## monoclinic ZnCd$_{3}$S$_{3}$Se (Cm, no. 8)
r²SCAN results
mean atomic volume: 24.7 Å³/atom

## hexagonal RuMnGe (P$\bar{6}$2m, no. 189)
r²SCAN results
mean atomic volume: 14.4 Å³/atom

## tetragonal Ca$_{2}$Sb (P4/nmm, no. 129)
r²SCAN results
mean atomic volume: 31.4 Å³/atom
lab value: Ca2Sb (I4mm): volume 30.04 Å³/atom (diffraction)

## Ba4AsSe2I (P2/m)
r2SCAN+rVV10 results
mean atomic volume: 38.2 Å³/atom

## triclinic Cu$_{3}$Na$_{3}$Sb$_{2}$Se$_{2}$S$_{6}$ (P1, no. 1)
MACE-MPA-0 (machine-learned potential) results
mean atomic volume: 24.6 Å³/atom

## Ba3SnTe4 (Pmm2)
GGA-PBEsol results
mean atomic volume: 39.9 Å³/atom

## hexagonal GaCaSi (P6$_{3}$/mmc, no. 194)
r²SCAN results
mean atomic volume: 21.5 Å³/atom

## trigonal TiWSiC$_{3}$ (P3m1, no. 156)
r²SCAN results
mean atomic volume: 12.1 Å³/atom

## rhombohedral Sn$_{6}$Si$_{3}$Ge (R3m, no. 160), external pressure of 6 GPa
PBE0 results
mean atomic volume: 26.5 Å³/atom

## Ti2S (P63/mmc)
r²SCAN results
mean atomic volume: 16.1 Å³/atom
lab value: Ti2S (Pnnm): volume 14.72 Å³/atom (diffraction)

## cubic OsZrK$_{2}$O$_{6}$ (Fm$\bar{3}$m, no. 225)
r²SCAN results
mean atomic volume: 12.9 Å³/atom

## ZrTiTe (Pnma)
r²SCAN results
mean atomic volume: 20.3 Å³/atom

## rhombohedral AuYTe$_{2}$ (R$\bar{3}$m, no. 166)
GGA-PBEsol results
mean atomic volume: 27.4 Å³/atom

## rhombohedral InNi$_{2}$SbO$_{6}$ (R3, no. 146)
r2SCAN+U results
mean atomic volume: 11.1 Å³/atom

## orthorhombic IrCoRhV (Pmmm, no. 47), (001) biaxial strain, ε = -1.6%
GGA-PBEsol results
mean atomic volume: 12.3 Å³/atom

## tetragonal Cd4SSeTe2 (I-42m)
r²SCAN results
mean atomic volume: 31.0 Å³/atom

## NaSr2LaMg4Be4Al8N16 (I-4), no spin
r²SCAN results
mean atomic volume: 11.2 Å³/atom

## BaTiO3 (R-3)
rigid-ion Morse (force field) results
mean atomic volume: 14.9 Å³/atom
lab value: BaTiO3 (R3m): volume 12.84 Å³/atom (diffraction)

## In2PAs (C2/m)
GGA-PBEsol results
mean atomic volume: 27.0 Å³/atom

## triclinic NaAu(CN$_{3}$S$_{2}$)$_{2}$·3H$_{2}$O (P$\bar{1}$, no. 2)
r2SCAN+rVV10 results
mean atomic volume: 13.1 Å³/atom
lab value: volume 13.53 Å³/atom (90 K, diffraction)

## hexagonal Mo$_{2}$GeC (P6$_{3}$/mmc, no. 194)
r²SCAN results
mean atomic volume: 13.3 Å³/atom

## tetragonal AgTlTe$_{2}$ (I$\bar{4}$m2, no. 119)
GGA-PBEsol results
mean atomic volume: 28.0 Å³/atom
lab value: volume 29.23 Å³/atom (diffraction)

## monoclinic ULa$_{2}$Tl$_{3}$Te$_{6}$ (C2/m, no. 12)
r2SCAN+rVV10 results
mean atomic volume: 36.9 Å³/atom

## tetragonal ZnAgTi (P4/nmm, no. 129)
r²SCAN results
mean atomic volume: 16.1 Å³/atom

## orthorhombic GaMnCr$_{2}$N (Pmm2, no. 25)
r²SCAN results
mean atomic volume: 12.5 Å³/atom

## Mg3Zn2Al (Fd-3m)
r²SCAN results
mean atomic volume: 18.2 Å³/atom

## orthorhombic Ag$_{3}$Ca$_{3}$P (Cmcm, no. 63)
r²SCAN results
mean atomic volume: 24.5 Å³/atom

## orthorhombic Be$_{4}$Te$_{3}$Se (Amm2, no. 38)
r²SCAN results
mean atomic volume: 22.3 Å³/atom

## trigonal CrFeNaF$_{6}$ (P321, no. 150)
r2SCAN+U results
mean atomic volume: 12.5 Å³/atom

## trigonal Zn$_{4}$MgTe$_{5}$ (P3m1, no. 156)
r²SCAN results
mean atomic volume: 29.6 Å³/atom

## hexagonal ZnCdRb$_{2}$As$_{2}$ (P$\bar{6}$m2, no. 187)
r²SCAN results
mean atomic volume: 30.6 Å³/atom

## Ba4NiAu (C2/m)
GGA-PBEsol results
mean atomic volume: 43.5 Å³/atom